Simulation summary

r2SCAN meta-GGA run on monoclinic As2CuO8Sr2 (C2/m) finished: shear modulus of elasticity = 20.3 GPa, Young's modulus = 55.1 GPa, lateral contraction ratio ν = 0.36, theoretical density = 4.29 g/cm3, inverse volume compressibility = 60.9 GPa, universal anisotropy index A^U = 5.3
r2SCAN meta-GGA run on rhombohedral Ca3Cu8Ni (R-3m) finished: shear modulus of elasticity = 33.1 GPa, Young's modulus = 88.4 GPa, lateral contraction ratio ν = 0.34, theoretical density = 6.11 g/cm3, inverse volume compressibility = 89.2 GPa, universal anisotropy index A^U = 0.21
r2SCAN meta-GGA run on hexagonal AlRhTh (P-62m) finished: shear modulus of elasticity = 44 GPa, Young's modulus = 119 GPa
r2SCAN meta-GGA run on LaYPtCu (Amm2) finished: shear modulus of elasticity = 21.7 GPa, Young's modulus = 59.6 GPa, lateral contraction ratio ν = 0.37, theoretical density = 8.58 g/cm3, inverse volume compressibility = 77.4 GPa, universal anisotropy index A^U = 0.24
r2SCAN meta-GGA run on La3CoCu (P-1) finished: shear modulus of elasticity = 10.3 GPa, Young's modulus = 28.4 GPa, lateral contraction ratio ν = 0.38, theoretical density = 6.58 g/cm3, inverse volume compressibility = 36.6 GPa, universal anisotropy index A^U = 3.2
r2SCAN meta-GGA run on orthorhombic Pd3RhZn4 (Pmmm) finished: shear modulus of elasticity = 64.8 GPa, Young's modulus = 172 GPa, lateral contraction ratio ν = 0.33, theoretical density = 10.3 g/cm3, inverse volume compressibility = 170 GPa, universal anisotropy index A^U = 1.1
r2SCAN meta-GGA run on monoclinic Au2PdSb4 (C2/m) finished: shear modulus of elasticity = 23.1 GPa, Young's modulus = 63.4 GPa, lateral contraction ratio ν = 0.37, theoretical density = 9.90 g/cm3, inverse volume compressibility = 83.0 GPa, universal anisotropy index A^U = 0.91
r2SCAN meta-GGA run on orthorhombic GaLa2NiSi2 (Imm2) finished: shear modulus of elasticity = 50 GPa, Young's modulus = 127 GPa
r2SCAN+rVV10 run on monoclinic C5H9LiO2 (P2_1/c) finished: shear modulus of elasticity = 6.1 GPa, Young's modulus = 15.8 GPa, lateral contraction ratio ν = 0.30, theoretical density = 1.25 g/cm3, inverse volume compressibility = 12.7 GPa, universal anisotropy index A^U = 0.88
r2SCAN+rVV10 run on α-tin(II) sulfide finished: shear modulus of elasticity = 23.3 GPa, Young's modulus = 56.6 GPa, lateral contraction ratio ν = 0.22, theoretical density = 5.12 g/cm3, inverse volume compressibility = 29.4 GPa, universal anisotropy index A^U = 1.4 [measured: shear modulus 14.5 GPa (ultrasonic pulse echo), Young's modulus 39.6 GPa (ultrasonic pulse echo), Poisson's ratio 0.251 (polycrystal, 97% dense, ultrasonic longitudinal and transverse speeds), density 5.08 g/cm³ (288 to 298 K), bulk modulus 36.6 GPa (synchrotron powder XRD under pressure)]
r2SCAN meta-GGA run on hexagonal Laves phase GdRu2 finished: shear modulus of elasticity = 28.5 GPa, Young's modulus = 80.7 GPa, lateral contraction ratio ν = 0.42, theoretical density = 11.1 g/cm3, inverse volume compressibility = 161 GPa, universal anisotropy index A^U = 0.09
r2SCAN+rVV10 run on defect chalcopyrite Al2HgTe4 finished: shear modulus of elasticity = 18.5 GPa, Young's modulus = 46.8 GPa, lateral contraction ratio ν = 0.27, theoretical density = 5.65 g/cm3, inverse volume compressibility = 33.5 GPa, universal anisotropy index A^U = 0.95 [measured: density 5.81 g/cm³ (defect chalcopyrite, structure assignment uncertain)]
r2SCAN meta-GGA run on tetragonal Al2Gd3 (P4_2/mnm) finished: shear modulus of elasticity = 39 GPa, Young's modulus = 95 GPa
r2SCAN meta-GGA run on orthorhombic Ba2Ge18Ir18K3Na3Sr4 (Cmm2) finished: shear modulus of elasticity = 38 GPa, Young's modulus = 93 GPa
r2SCAN+rVV10 run on InO (I4/mmm) finished: shear modulus of elasticity = 26 GPa, Young's modulus = 70 GPa
r2SCAN+U run on Bi2CuMnO6 (C2) finished: shear modulus of elasticity = 42.0 GPa, Young's modulus = 112 GPa, lateral contraction ratio ν = 0.34, theoretical density = 8.76 g/cm3, inverse volume compressibility = 106 GPa, universal anisotropy index A^U = 2.4
GGA-PBEsol run on orthorhombic O16Sn7W (Immm) finished: shear modulus of elasticity = 85 GPa, Young's modulus = 221 GPa
r2SCAN meta-GGA run on cubic Au9In7Th8 (F-43m) finished: shear modulus of elasticity = 30 GPa, Young's modulus = 81 GPa
r2SCAN meta-GGA run on monoclinic C4Hf8N3 (C2/m) finished: shear modulus of elasticity = 171 GPa, Young's modulus = 414 GPa, lateral contraction ratio ν = 0.21, theoretical density = 13.1 g/cm3, inverse volume compressibility = 239 GPa, universal anisotropy index A^U = 0.00
r2SCAN meta-GGA run on rhombohedral AlNb2Zn3 (R-3m) finished: shear modulus of elasticity = 108 GPa, Young's modulus = 263 GPa, lateral contraction ratio ν = 0.22, theoretical density = 7.57 g/cm3, inverse volume compressibility = 156 GPa, universal anisotropy index A^U = 0.02
r2SCAN meta-GGA run on rhombohedral IrNaO6Sr3 (R-3c) finished: shear modulus of elasticity = 56.8 GPa, Young's modulus = 144 GPa, lateral contraction ratio ν = 0.27, theoretical density = 6.17 g/cm3, inverse volume compressibility = 105 GPa, universal anisotropy index A^U = 0.07
r2SCAN+rVV10 run on monoclinic SeSn3Te3 (P2_1/m) finished: shear modulus of elasticity = 18.7 GPa, Young's modulus = 48.3 GPa, lateral contraction ratio ν = 0.29, theoretical density = 6.28 g/cm3, inverse volume compressibility = 37.4 GPa, universal anisotropy index A^U = 1.1
r2SCAN meta-GGA run on tetragonal Au2BaGe2 (P4/nmm) finished: shear modulus of elasticity = 31.0 GPa, Young's modulus = 81.7 GPa, lateral contraction ratio ν = 0.32, theoretical density = 9.88 g/cm3, inverse volume compressibility = 74.3 GPa, universal anisotropy index A^U = 0.23
r2SCAN meta-GGA run on orthorhombic CoGaGe2 (Cmcm) finished: shear modulus of elasticity = 55.7 GPa, Young's modulus = 144 GPa, lateral contraction ratio ν = 0.30, theoretical density = 7.65 g/cm3, inverse volume compressibility = 117 GPa, universal anisotropy index A^U = 0.35